DFT results

Calculations on Al2CaC2 in P-3m1, trigonal with r²SCAN + spin-orbit coupling (remark: The undoped crystal's own electrons and holes change the coefficient by 10 μV/K or more up to 10¹⁸ per cm³ at 900 K, and the second set's often at heavier doping and lower temperature too. Those values hang on the gap, and on giving electrons and holes the same relaxation time. r2SCAN usually makes a gap too narrow. HSE06 gives these bands a gap of 1.59 eV) yield a undoped Seebeck coefficient (a, 600 K) of -507 μV/K, a undoped Seebeck coefficient (a, 900 K) of -389 μV/K, a undoped Seebeck coefficient (c, 600 K) of 334 μV/K and a undoped Seebeck coefficient (c, 900 K) of 252 μV/K.
With r2SCAN meta-GGA, we obtain for Al3NiCa3Ge2 in P-62m, hexagonal a reflectance (450 nm) of 47 %, a reflectance (550 nm) of 58 %, a reflectance (633 nm) of 54 % and a reflectance (650 nm) of 52 %.
With r²SCAN+rVV10, we obtain for Sn3Te2Se in C2/c, monoclinic a states at the Fermi level per eV per atom of its element (Sn 5s) of 0.00, a states at the Fermi level per eV per atom of its element (Sn 5p) of 0.008, a states at the Fermi level per eV per atom of its element (Te 5s) of 0.001, a states at the Fermi level per eV per atom of its element (Te 5p) of 0.001 and a states at the Fermi level per eV per atom of its element (Se 4p) of 0.001.
Calculations on Ca4SbPO in I4mm, tetragonal with r2SCAN meta-GGA yield a highest phonon frequency of 462 cm-1, a highest longitudinal phonon frequency at gamma of 436 cm-1, a mean phonon frequency of 196 cm-1, a Debye temperature of the mean phonon frequency of 376 K, a widest phonon gap of 8 cm-1 and a zero point energy of 36.4 meV/atom.
With r2SCAN meta-GGA, we obtain for Sc3Ge2 in I4/mcm, tetragonal a volume of 20.1 Å³/atom.
With r²SCAN + spin-orbit coupling, we obtain for B2 RhSc (remark: The undoped crystal's own electrons and holes change the coefficient by 10 μV/K or more up to 10²¹ per cm³ at 300 K, up to 10²¹ at 600 K and up to 10²¹ at 900 K, and the second set's often at heavier doping and lower temperature too. Those values, of which some even have their sign reversed, hang on the overlap, and on giving electrons and holes the same relaxation time) a undoped conductivity over relaxation time (300 K) of 400 ×10¹⁸ per Ω m s, a undoped conductivity over relaxation time (600 K) of 410 ×10¹⁸ per Ω m s and a undoped conductivity over relaxation time (900 K) of 420 ×10¹⁸ per Ω m s.
With r²SCAN+U, we obtain for Cr4Si2O7Br2 in Pc, monoclinic a mean Bader charge (Cr) of 1.45 e, a mean Bader charge (Si) of 3.32 e, a mean Bader charge (O) of -1.58 e and a mean Bader charge (Br) of -0.71 e.
Calculations on the bcc Ta (100)/orthorhombic SrCO3 (101) interface with r²SCAN+rVV10 with HSE06 band edges (remark: this method failed a lab check: a barrier's change between two metals on one substrate) yield an electron barrier of 1.54 eV and a hole barrier of 4.86 eV.
Calculations on the (101) surface of RuMo2Ti2 in I4/mmm, tetragonal (top layer a half layer of Ru, then Mo) with r2SCAN meta-GGA yield a surface energy of 3.19 J/m2.
Calculations on Zr3HfSe6 in C2/m, monoclinic with r2SCAN meta-GGA yield a unscreened plasma energy of free electrons of 3.75 eV, a least unscreened plasma energy over polarisations of 2.77 eV, a lowest plasmon of 19.36 eV, a sunlight absorbed by an opaque piece of 55 %, a daylight through a 10 nm film of 64 % and a width of hyperbolic range of 0.18 eV.
Calculations on AgYTe2 in P-42_1m, tetragonal with r2SCAN meta-GGA yield a Frohlich mass (hole) of 0.43 m_e and a Frohlich mass (electron) of 0.41 m_e.
With r2SCAN meta-GGA, we obtain for VTaGe in I4/mmm, tetragonal a density of states within about 0.2 eV of the Fermi level of 0.573 states/eV per atom.
In experiments on Bi2Te2Se (R-3m), the highest zone-centre phonon is 157.7 cm⁻¹ (8 K, Raman scattering). Calculations on kawazulite (Bi2Te2Se) with PET-OMat-S+D3(BJ) (machine-learned potential) (remark: without LO-TO splitting) yield a top optical phonon of 152 cm-1.
With r²SCAN with HSE06 band edges, we obtain for a Sc-on-W antisite defect (Sc_W) in WScN3 in P2_1/m, monoclinic (atomic chemical potentials pinned by the products of host decomposition) (remark: further charges may be stable) a formation energy with Fermi level in mid gap of 3.30 eV.
With r2SCAN meta-GGA, we obtain for Ga2Au5Cu4 in C2/m, monoclinic an electrons per atom (filled shells, Ga 4p) of 2.5 and a band centre from the Fermi level (filled shells, Ga 4p) of -4.33 eV.
Calculations on C28H26CuN4O6 in P-1, triclinic with r²SCAN+rVV10 yield a distance to the next valence band of its spin of 0.86 eV and a distance to the valence top of the other spin of 0.79 eV.